r2SCAN+U+rVV10 predicts that the mercury titanium iodide HgTiI$_3$ in P-6c2 has a sizes of spin moments (with spin-orbit coupling, Ti) of 0.92 μB. HSE06 predicts that the zirconium germanide ZrGe$_2$ in P6$_2$22 has an elastic constant C33 of 336.8 GPa, an elastic constant C44 of 76.41 GPa, a Poisson's ratio (Hill average) of 0.190, a longitudinal speed of sound in a polycrystal of 5.900 km/s, a transverse speed of sound in a polycrystal of 3.652 km/s and an elastic Debye temperature of 458.1 K. HSE06 + SOC predicts that electrons in RuBi4I2 in I4/m has a highest power factor over relaxation time (300 K) of 9.2 ×10¹⁰ W/(m K² s), a highest power factor over relaxation time (600 K) of 21 ×10¹⁰ W/(m K² s) and a highest power factor over relaxation time (900 K) of 30 ×10¹⁰ W/(m K² s). PBEsol gives Rh$_7$Co intermetallic in Fm-3m (remark: not the ground state) an elastic constant C44 of 205.9 GPa, a largest spin moment on one atom of 1.915 μB, a Poisson's ratio (Hill average) of 0.255, a longitudinal speed of sound in a polycrystal of 6.376 km/s, a transverse speed of sound in a polycrystal of 3.659 km/s and an elastic Debye temperature of 511.6 K. r2SCAN gives KSbTeO6 in P312 a volume of 15.8 Å³/atom. vdW-DF-C09 gives the lithium thallium aluminum selenide Li$_2$TlAlSe$_4$ in I-4 a lowest optical phonon at the zone centre (negative if imaginary) of 51.76 cm⁻¹. r2SCAN predicts that the titanium tin boride Ti$_3$SnB in P6$_3$/mmc has an interband ε2 (0.5 eV) of 43, an interband ε2 (0.75 eV) of 43, an interband ε2 (1 eV) of 36, an interband ε2 (1.25 eV) of 30, an interband ε2 (1.5 eV) of 24 and an interband ε2 (2 eV) of 14. r2SCAN gives ordered Zr$_{0.5}$Ti$_{0.5}$Sb$_{0.5}$P$_{0.5}$ in P6$_3$mc a resistivity rise at 300 K of 0.39 % per K, a resistivity at 77 K of 3.7 μΩ cm, a resistivity of 8nm wire along best of three axes at 300 K of 68 μΩ cm, a current weighted mean free path at 300 K of 13 nm, a Drude lifetime at 300 K of 29 fs and an electronic thermal conductivity by Wiedemann Franz at 300 K of 22 W/(m K). r2SCAN+U gives LiCuRhF6 in C2/c a field gradient Vzz (Li) of -0.082 ×10²¹ V/m², a field gradient's asymmetry (Li) of 0.35, a quadrupole coupling size (Li) of 0.079 MHz, a highest NQR line (Li) of 0.040 MHz, a field gradient Vzz (Cu) of 27.9 ×10²¹ V/m² and a field gradient's asymmetry (Cu) of 0.48. HSE06 gives the calcium lithium zinc phosphide Ca$_3$Li$_2$Zn$_2$P$_4$ in P-3m1 an elastic Debye temperature of 481.5 K. r2SCAN+rVV10 predicts that the silver bismuth oxide AgBiO$_2$ in P2$_1$/m (at T = 300 K) has a median speed (heat carriers along the worst direction) of 0.94 km/s and a median lifetime (heat carriers along the worst direction) of 18 ps. r2SCAN predicts that Sc$_3$CoPt intermetallic in P-1 has a net moment of 0.00 μB/atom. r2SCAN gives Ca$_2$BN$_2$Cl in R-3m a nearest neighbours (B–N) of 1.34 Å, a nearest neighbours (Ca–N) of 2.35 Å and a nearest neighbours (Ca–Cl) of 3.00 Å. r2SCAN predicts that a complex of a Sn vacancy and Nb on the Sn site in rutile SnO$_2$ (remark: Nb_Sn–v_Sn can rearrange into a lower defect) has a metastable transition level above valence band (-1/-2) of 0.85 eV. r2SCAN+rVV10 gives GdI$_3$·9H$_2$O in Pmmn an electron density of states mass of 23 m_e, an effective density of conduction states at 300 K of 2.8e+21 per cm³, a distance to the next conduction band of its spin of 0.00 eV, a distance to the conduction bottom of the other spin of 0.67 eV, a hole mass of 5.6 m_e and a hole density of states mass of 7.4 m_e. PBEsol predicts that Cd substituting for Ga in orthorhombic LaGaO3 in Pnma (1 in 8) (remark: doubtful: the moment doesn't fit the electron count, so bands are partly filled on this k-mesh) has a net spin moment of the cell of 0.830 μB and a largest spin moment on one atom of 0.096 μB. HSE06 gives the aluminum antimonide AlSb in F-43m (-2.4% biaxial strain parallel to (001)) a volume of 28.6 Å³/atom. Experimentally, unstrained AlSb (F-43m) has a volume of 28.86 Å³/atom (diffraction). r2SCAN+U gives MnTi$_2$P$_3$O$_{12}$ in R-3c an energy above hull of 1 meV/atom and a density of 3.22 g/cm³. r2SCAN+U gives VBaOF$_4$ in Pca2$_1$ a mean field temperature of 105 K, a Curie Weiss temperature of 105 K, a magnon bandwidth of 102 meV, a spin wave stiffness of 7.9 meV Å² and an exchange stiffness of 0.03 pJ/m. r2SCAN predicts that FrBi(CO3)2 in C2/c has an electron mass (at 8° from [10−1]) of 2.4 m_e, an electron mass (along b) of 3.8 m_e and an electron mass (at 22° from [101]) of 3.8 m_e. r2SCAN+U+rVV10 predicts that Cs2MnAuBr6 in I4/mmm has a volume of 31.9 Å³/atom. r2SCANh gives the rubidium thorium molybdenum oxide Rb$_2$ThMo$_3$O$_{12}$ in C2/c (remark: without LO-TO splitting) a top optical phonon of 994 cm-1. PBEsol gives the iridium bismuth selenide IrBiSe in P2$_1$/c an energy of formation of -0.23 eV/atom. r2SCAN gives the cobalt iron nitride CoFeN in P4mm (elements: metals) an energy of the cheapest swap of two unlike atoms of 0.21 eV. phonons at Γ and the response to a field (r2SCAN+rVV10) predicts that Sn2TeSe in Pmc21 (temperature: 900, bands: hse06, carriers: electrons, doping: 19) has a static permittivity, as AMSET was given it of 38.0 and a polar phonon's effective energy of 16 meV. r2SCAN + SOC predicts that conduction-band electrons in chalcopyrite SnCdSb$_2$ (remark: The undoped crystal's own electrons and holes change the coefficient by 10 μV/K or more up to 10¹⁸ per cm³ at 300 K, up to 10¹⁹ at 600 K and up to 10¹⁹ at 900 K, and the second set's often at heavier doping and lower temperature too. Those values hang on the gap, and on giving electrons and holes the same relaxation time. r2SCAN usually makes a gap too narrow) has a highest power factor over relaxation time (300 K) of 11 ×10¹⁰ W/(m K² s), a highest power factor over relaxation time (600 K) of 36 ×10¹⁰ W/(m K² s) and a highest power factor over relaxation time (900 K) of 62 ×10¹⁰ W/(m K² s). r2SCAN+rVV10 gives ZrW$_2$(100)/niobium phosphide (001) a shortest distance across of 2.48 Å. r2SCAN gives BaZnGa in Cmce a plasma frequency of 3.56 eV, a rms Fermi velocity of 4.39 ×10⁵ m/s, a resistivity times mean free path of 19.5 ×10⁻¹⁶ Ω m², a lowest plasma frequency of 1.74 eV, a highest plasma frequency of 4.41 eV and a resistivity times mean free path along best axis of 14.0 ×10⁻¹⁶ Ω m². r2SCAN gives the yttrium nickel germanide YNi$_4$Ge$_2$ in P4$_2$/mnm a resistivity times mean free path along worst axis of 15.6 ×10⁻¹⁶ Ω m². r2SCAN + SOC gives C12H10Br4Hg2N4 in P-1 (remark: The holes are so heavy that they may hop rather than move in bands, which the calculation assumes) a undoped Seebeck coefficient (best conducting, 900 K) of -181 μV/K, a undoped Seebeck coefficient (second, 900 K) of 675 μV/K and a undoped Seebeck coefficient (third, 900 K) of -607 μV/K. PET-OMat-S (machine-learned potential) gives the neodymium nitride NdN in Fm-3m a volume of 17.2 Å³/atom. When it is measured, the volume is 17.08 Å³/atom (diffraction). r2SCAN+rVV10 gives non-crystalline Al$_{0.62}$La$_{0.38}$O$_{1.5}$ (remark: a learned potential made the glass) a harmonic heat capacity (500 K) of 0.580 J/(g K) and a harmonic heat capacity (600 K) of 0.604 J/(g K).